Simulation summary

* K₂Sn₂PSb in P3m1, No. 156, in the Rb₂Sn₂PSb lattice: HSE06 hybrid DFT (remark: without LO-TO splitting) maximum zone-center phonon frequency (no LO-TO splitting) 269 cm^-1
* lead metaniobate in C2/m, No. 12, (001)-plane biaxial strain: -3%: HSE06 hybrid DFT (remark: without LO-TO splitting) maximum zone-center phonon frequency (no LO-TO splitting) 865 cm^-1
* calcium magnesium fluoride (CaMg₂F₆) in C2/m, No. 12: r2SCAN meta-GGA (remark: without LO-TO splitting) maximum zone-center phonon frequency (no LO-TO splitting) 564 cm^-1
* In2GaAl2As5 in C2: DFT (PBEsol) (remark: without LO-TO splitting) maximum zone-center phonon frequency (no LO-TO splitting) 345 cm^-1
* Hf-In compound Hf₃In in Pm3̄n, No. 223, at 6 GPa: MACE-MPA-0 (machine-learned potential) (remark: without LO-TO splitting) maximum zone-center phonon frequency (no LO-TO splitting) 165 cm^-1
* barium bismuth hydride (Ba₂BiH) in P4/nmm, No. 129: PET-OMat-S (machine-learned potential) (remark: without LO-TO splitting) maximum zone-center phonon frequency (no LO-TO splitting) 779 cm^-1
* ScPdCoIn in F-43m: GAM (remark: without LO-TO splitting) maximum zone-center phonon frequency (no LO-TO splitting) 238 cm^-1
* Nb-Ta-Zn compound Nb₆TaZn in I4/mmm, No. 139: PET-OMat-S (machine-learned potential) (remark: without LO-TO splitting) maximum zone-center phonon frequency (no LO-TO splitting) 210 cm^-1
* lanthanum manganese gallium oxide (LaMn₃Ga₄O₁₂) in Im3̄, No. 204: r²SCAN+U (remark: without LO-TO splitting) maximum zone-center phonon frequency (no LO-TO splitting) 644 cm^-1
* Ga₇P₂AsSb₄ in R3m, No. 160: PET-OMAD-S (machine-learned potential) (remark: without LO-TO splitting) maximum zone-center phonon frequency (no LO-TO splitting) 341 cm^-1
* Ru2Si3 in P63/mmc: PET-OMat-S (machine-learned potential) (remark: without LO-TO splitting) maximum zone-center phonon frequency (no LO-TO splitting) 373 cm^-1
* dicesium plutonium hexachloride in P3̄m1, No. 164, under biaxial strain of +2.4% in the (112̄0) plane, other dimensions fixed: DFT (PBEsol) (remark: without LO-TO splitting) maximum zone-center phonon frequency (no LO-TO splitting) 285 cm^-1
* FrNa₂AsSe₄ in I4̄2m, No. 121, in the FrNa₂AsS₄ lattice: r2SCAN meta-GGA (remark: without LO-TO splitting) maximum zone-center phonon frequency (no LO-TO splitting) 307 cm^-1
* lanthanum cobalt arsenide (LaCoAs) in I4₁md, No. 109: DFT (PBEsol) (remark: without LO-TO splitting) maximum zone-center phonon frequency (no LO-TO splitting) 263 cm^-1
* LiHP₂O₆ in C2/c, No. 15: r2SCAN meta-GGA (remark: has imaginary modes; without LO-TO splitting) maximum zone-center phonon frequency (no LO-TO splitting) 1356 cm^-1
* Cu2CoSnS4 in I-42m: r²SCANh (remark: without LO-TO splitting) maximum zone-center phonon frequency (no LO-TO splitting) 355 cm^-1
* InS in R-3m, -2% biaxial strain in the (0001) plane: rev-vdW-DF2 (remark: without LO-TO splitting) maximum zone-center phonon frequency (no LO-TO splitting) 296 cm^-1 [expt.: unstrained InS (Pnnm): highest zone-centre phonon 317.6 cm⁻¹ (single crystal, 300 K, Raman scattering)]
* CH3NH3AsO2·H2O in P21: r²SCAN+rVV10 (remark: without LO-TO splitting) maximum zone-center phonon frequency (no LO-TO splitting) 3372 cm^-1
* C₄H₁₁NO₂Te in Pmn2₁, No. 31, at 6 GPa: r²SCAN+D3(BJ) (remark: without LO-TO splitting) maximum zone-center phonon frequency (no LO-TO splitting) 3403 cm^-1
* ordered GeS₀.₅Te₀.₅ in Cm, No. 8, (100)-plane biaxial strain: +1%: DFT (PBEsol) (remark: without LO-TO splitting) maximum zone-center phonon frequency (no LO-TO splitting) 205 cm^-1
* cesium gold arsenide (Cs₂AuAs) in Cmcm, No. 63, (001)-plane biaxial strain: +1.5%: DFT (PBEsol) (remark: without LO-TO splitting) maximum zone-center phonon frequency (no LO-TO splitting) 204 cm^-1
* titanium tungsten oxide (Ti₅WO₁₃) in C2, No. 5: HSE06 hybrid DFT (remark: without LO-TO splitting) maximum zone-center phonon frequency (no LO-TO splitting) 993 cm^-1
* CsRbBr₂F₄ in R3̄m, No. 166: DFT-LDA (remark: doubtful: it relaxed to a cell whose proportions differ from the given one's by over 8%; without LO-TO splitting) maximum zone-center phonon frequency (no LO-TO splitting) 474 cm^-1
* germanium difluoride in Pnma, No. 62: r²SCAN+rVV10 (remark: has imaginary modes; without LO-TO splitting) maximum zone-center phonon frequency (no LO-TO splitting) 581 cm^-1
* orthorhombic Sb2Se3 in Pnma, +2% uniaxial strain along [001], other dimensions held: MACE-MPA-0+D3(BJ) (machine-learned potential) (remark: without LO-TO splitting) maximum zone-center phonon frequency (no LO-TO splitting) 204 cm^-1 [expt.: unstrained Sb2Se3 (orthorhombic Pbnm, Pnma): highest zone-centre phonon 213.3 cm⁻¹ (single crystal, Raman spectroscopy)]
* TaS2 in R-3m, +4.5% shear strain between [11-20] and [1-100]: HSE06+D3(BJ) (remark: without LO-TO splitting) maximum zone-center phonon frequency (no LO-TO splitting) 402 cm^-1 [expt.: unstrained TaS2 (2H, P63/mmc): highest zone-centre phonon 404 cm⁻¹ (single crystal, 300 K, Raman spectroscopy)]
* B19 TiPd in Pmma: r2SCAN meta-GGA (remark: without LO-TO splitting) maximum zone-center phonon frequency (no LO-TO splitting) 224 cm^-1
* MgCu₂SiS₄ in I4̄2m, No. 121, (001)-plane biaxial strain: +0.75%: r²SCAN+D3(BJ) (remark: without LO-TO splitting) maximum zone-center phonon frequency (no LO-TO splitting) 508 cm^-1
* hexagonal boron nitride: r²SCAN+rVV10 (remark: doubtful: the differences between the cells may be largely numerical noise or rounding; without LO-TO splitting) maximum zone-center phonon frequency (no LO-TO splitting) 1371 cm^-1 [expt.: highest zone-centre phonon 1366 cm⁻¹ (hexagonal, AA' stacking, Raman spectroscopy)]
* LaTaO4 in P2/c: HSE06 hybrid DFT (remark: without LO-TO splitting) maximum zone-center phonon frequency (no LO-TO splitting) 806 cm^-1 [expt.: LaTaO4 (P21/c): highest zone-centre phonon 832 cm⁻¹ (polycrystal, 97.5% dense, infrared reflectivity fit)]
* C6Cl2N2S4 in P21/c, at 8 GPa: rVV10 (remark: without LO-TO splitting) maximum zone-center phonon frequency (no LO-TO splitting) 1548 cm^-1
* Sc-Rh-Cu-Mg compound ScRhCuMg in F4̄3m, No. 216: HSE06 hybrid DFT (remark: without LO-TO splitting) maximum zone-center phonon frequency (no LO-TO splitting) 286 cm^-1